DFT results

IrCuSn4 (I4/mcm)
functional: r²SCAN
plasma frequency: 2.36 eV
RMS Fermi velocity: 4.66 ×10⁵ m/s
ρλ: 46.1 ×10⁻¹⁶ Ω m²
plasma frequency along the direction where it is lowest: 1.98 eV
ωp,max: 2.99 eV
best-axis ρλ: 28.9 ×10⁻¹⁶ Ω m²

Sc4BiSbN (Cmcm)
functional: r²SCAN
second-order elastic constant C44: 25.7 GPa
second-order elastic constant C55: 60.9 GPa
second-order elastic constant C66: 25.6 GPa

trigonal intermetallic CdLaAu2Zn2 (P-3m1, trigonal), +2.25% uniaxial strain along [11-20]
functional: BLYP
D(E) averaged from about 0.2 eV below to about 0.2 eV above EF: 0.545 states/eV per atom

wurtzite indium(III) arsenide, -1% uniaxial strain along [11-20]
functional: LDA
remark: without LO-TO splitting
highest optical phonon frequency at Γ: 222 1/cm
experiment: InAs (P63mc): highest zone-centre phonon 217.2 cm⁻¹ (nanostructure, 78 K, Raman scattering)